Simulation summary

* Mg2Ga3CrS8 (space group R-3m): r2SCAN Vzz at the Mg nucleus 0.026 ×10²¹ V/m², ηQ(Mg) 0.00, Mg quadrupolar coupling constant CQ (absolute value) 0.127 MHz, highest NQR transition frequency for Mg 0.038 MHz, Vzz at the Ga nucleus -0.93 ×10²¹ V/m², ηQ(Ga) 0.45
* Ce6Mg23Ge (space group Fm-3m): r2SCAN atomic volume 25.8 Å³ per atom; vs measured: volume 25.92 Å³/atom (298 K, diffraction)
* FrCoAlF6 (space group Imma): r2SCAN+U m*h,b 11 m0
* ZnSbF7 (space group Imma): r2SCAN dNN(Sb–F) 1.86 Å, dNN(Zn–F) 1.88 Å
* Sc12Mg3Zr (space group P4/mmm): r2SCAN DOS at EF 0.91 per eV per atom
* AgCd2GaS4 (space group I-42m), (110) surface plane, AgGaS2-terminated, with S beneath, from the bulk band edges: r2SCAN surface electron affinity 4.68 eV
* BaIn2Te4 (space group Cccm), T/K = 600: r2SCAN+rVV10 lattice thermal conductivity 0.73 W/m·K, lattice thermal conductivity κl in the absence of isotopic disorder 0.74 W/m·K, lattice thermal conductivity of a polycrystal with 100 nm grains 0.60 W/m·K, phononic thermal diffusivity 0.67 mm²/s, isochoric heat capacity per unit volume 1.09 MJ/(m³ K), heat-capacity-weighted relative anharmonic linewidth (% of phonon frequency) 4.0
* C2H12O4S (space group P2_1/c): r2SCAN+rVV10 elastic stiffness C44 6.6 GPa, elastic stiffness C55 5.7 GPa, elastic stiffness C66 7.7 GPa, elastic stiffness C15 0.6 GPa, elastic stiffness C25 -2.3 GPa, elastic stiffness C35 1.5 GPa
* C13H10BrNO2 (space group P-1): r2SCAN+rVV10 2p orbital population per C atom (occupied states) 2.7, centre of gravity of the occupied C 2p states with respect to the top of the valence band -5.34 eV, 1s orbital population per H atom (occupied states) 0.6, centre of gravity of the occupied H 1s states with respect to the top of the valence band -6.59 eV, 2p orbital population per O atom (occupied states) 4.6, centre of gravity of the occupied O 2p states with respect to the top of the valence band -5.41 eV
* amorphous 78.4ZnO-18.6SnO2-3.1Ga2O3 (mol%): r2SCAN+rVV10 (remark: a learned potential made the glass; this method failed its lab check; its conductivities tend to be low) κAF at 600 K 0.873 W/m·K
* ZnSnAsP (space group I2_12_12_1), Al substituting for Sn, growth conditions giving the lowest defect formation energy: r2SCAN with HSE06 band edges formation energy for EF in the middle of the band gap 0.17 eV
* Sm2Mn3Cu9P7 (space group P-6): r2SCAN worst-axis resistivity scaling figure of merit ρ0 × λ 185 ×10⁻¹⁶ Ω m², charge-current spin polarization Pj -6 %